{"compound": "monoclinic C19H16ClNO3", "space_group": "P2_1", "method": "r2SCAN+rVV10", "distance to the convex hull [meV per atom]": 310, "cohesive energy [eV/atom]": 5.05, "ρ [g/cm^3]": 1.44}
{"compound": "rhombohedral AuOF", "space_group": "R-3", "method": "r2SCAN", "distance to the convex hull [meV per atom]": 0.0, "cohesive energy [eV/atom]": 3.03, "ρ [g/cm^3]": 7.20, "E_form (SOC) [eV/atom]": -0.676}
{"compound": "monoclinic Re4KO8F13", "space_group": "C2", "method": "r2SCAN+rVV10", "distance to the convex hull [meV per atom]": 2, "cohesive energy [eV/atom]": 4.85, "ρ [g/cm^3]": 5.44, "E_form (SOC) [eV/atom]": -2.255}
{"compound": "PdPtS4", "space_group": "C2/m", "method": "r2SCAN+rVV10", "distance to the convex hull [meV per atom]": 58, "cohesive energy [eV/atom]": 4.15, "ρ [g/cm^3]": 6.04, "E_form (SOC) [eV/atom]": -0.337}
{"compound": "triclinic C6H9N3S", "space_group": "P-1", "method": "r2SCAN+rVV10", "distance to the convex hull [meV per atom]": 179, "cohesive energy [eV/atom]": 4.53, "ρ [g/cm^3]": 1.46}
{"compound": "monoclinic PbVP2O8", "space_group": "C2/m", "method": "r2SCAN+U", "distance to the convex hull [meV per atom]": 0.0, "ρ [g/cm^3]": 4.82, "E_form (SOC) [eV/atom]": -2.356}
{"compound": "triclinic C7H8AgN3O4", "space_group": "P-1", "method": "r2SCAN+rVV10", "distance to the convex hull [meV per atom]": 460, "cohesive energy [eV/atom]": 4.55, "ρ [g/cm^3]": 2.30}
{"compound": "B-type scandium sesquioxide", "lab value": "density 4.163 g/cm³ (monoclinic); Sc2O3 (Ia-3): cohesive energy 7.03 eV per atom (with the zero-point motion left in, extrapolated to 0 K, from enthalpies of formation and atomisation)", "method": "r2SCAN", "distance to the convex hull [meV per atom]": 66, "cohesive energy [eV/atom]": 7.11, "ρ [g/cm^3]": 4.14}
{"compound": "orthorhombic AgRb2CsS2", "space_group": "Pnnm", "method": "r2SCAN+rVV10", "distance to the convex hull [meV per atom]": 0.0, "cohesive energy [eV/atom]": 3.00, "ρ [g/cm^3]": 3.92}
{"compound": "triclinic C20H28S4", "space_group": "P-1", "method": "r2SCAN+rVV10", "distance to the convex hull [meV per atom]": 110, "cohesive energy [eV/atom]": 4.52, "ρ [g/cm^3]": 1.38}
{"compound": "Y4Si2O7S3", "space_group": "I41/amd", "lab value": "Y4Si2O7S3 (phase not stated): density 4.451 g/cm³ (100 K, from X-ray cell)", "method": "r2SCAN", "distance to the convex hull [meV per atom]": 0.0, "cohesive energy [eV/atom]": 6.58, "ρ [g/cm^3]": 4.43}
{"compound": "monoclinic Fe2Ag5F12", "space_group": "C2/m", "method": "r2SCAN+U", "distance to the convex hull [meV per atom]": 52, "ρ [g/cm^3]": 5.31}
{"compound": "monoclinic Sn2ClF3", "space_group": "P2_1/m", "method": "r2SCAN+rVV10", "distance to the convex hull [meV per atom]": 33, "cohesive energy [eV/atom]": 3.95, "ρ [g/cm^3]": 4.54, "E_form (SOC) [eV/atom]": -2.123}
{"compound": "monoclinic UInNa2Cl8", "space_group": "P2/m", "method": "r2SCAN+U", "distance to the convex hull [meV per atom]": 53, "ρ [g/cm^3]": 3.42}
{"compound": "monoclinic Fe2Ca2LiN3", "space_group": "C2/c", "method": "r2SCAN", "distance to the convex hull [meV per atom]": 0.0, "cohesive energy [eV/atom]": 4.44, "ρ [g/cm^3]": 3.67}
{"compound": "monoclinic MnTeCl6", "space_group": "C2/m", "method": "r2SCAN+U+rVV10", "distance to the convex hull [meV per atom]": 87, "ρ [g/cm^3]": 2.99, "E_form (SOC) [eV/atom]": -0.965}